PET-OMat-S (machine-learned potential) predicts that Ti$_{3}$WRu$_{4}$ (space group P4/mmm, no. 123) has a lowest Γ-point phonon frequency excluding acoustic modes (imaginary reported as negative) of 76.99 cm-1. PET-OMat-S (machine-learned potential) predicts that Ti$_{2}$CuIn (space group P4/mmm, no. 123) has a lowest Γ-point phonon frequency excluding acoustic modes (imaginary reported as negative) of 103.1 cm-1. DFT (r2SCAN) predicts that Co$_{2}$PdPt$_{5}$ (space group I4/mmm, no. 139) ([001] axis strained uniaxially by +2.4%) has a lowest Γ-point phonon frequency excluding acoustic modes (imaginary reported as negative) of 59.31 cm-1. DFT (r2SCAN) gives ZnSe ([001] axis strained uniaxially by -3%) a lowest Γ-point phonon frequency excluding acoustic modes (imaginary reported as negative) of 204.7 cm-1, a ⟨ε$_{∞}$⟩ of 6.413 and a polarization-averaged long-wavelength refractive index of 2.532. As measured, unstrained ZnSe (F-43m) has an electronic permittivity of 5.9. As measured, unstrained ZnSe (zincblende, F-43m) has a refractive index of 2.66 (wavelength within 546-633 nm). MACE-MPA-0 (machine-learned potential) predicts that SrZn$_{2}$Al$_{2}$ (space group P4/mmm, no. 123) has a lowest Γ-point phonon frequency excluding acoustic modes (imaginary reported as negative) of 105.3 cm-1. hybrid DFT (HSE06) predicts that KRbLaYTe$_{4}$ (space group P2/m, no. 10) ((001) plane strained biaxially by -1.6%) has a lowest Γ-point phonon frequency excluding acoustic modes (imaginary reported as negative) of 46.83 cm-1. DFT-PBEsol predicts that In3N2P (space group P3m1) has a lowest Γ-point phonon frequency excluding acoustic modes (imaginary reported as negative) of 33.66 cm-1. DFT (r2SCAN) gives Cu$_{3}$Si$_{2}$ (space group C2/m, no. 12) a lowest Γ-point phonon frequency excluding acoustic modes (imaginary reported as negative) of 120.9 cm-1. hybrid DFT (HSE06) predicts that ScIn$_{3}$AlN$_{5}$ (space group R3m, no. 160) ([1$\bar{1}$00] axis strained uniaxially by +3%) has a lowest Γ-point phonon frequency excluding acoustic modes (imaginary reported as negative) of 56.51 cm-1. HISS predicts that cubic BaFeO3 (space group Pm-3m) has a lowest Γ-point phonon frequency excluding acoustic modes (imaginary reported as negative) of 174.9 cm-1. PET-OMat-S (machine-learned potential) gives Zr$_{2}$TaNbGe$_{2}$ (space group Immm, no. 71) ((001) plane strained biaxially by +1.5%) a lowest Γ-point phonon frequency excluding acoustic modes (imaginary reported as negative) of 102.9 cm-1. MACE-MPA-0 (machine-learned potential) gives HfV$_{2}$O$_{6}$ (space group C2/m, no. 12) a lowest Γ-point phonon frequency excluding acoustic modes (imaginary reported as negative) of 86.51 cm-1.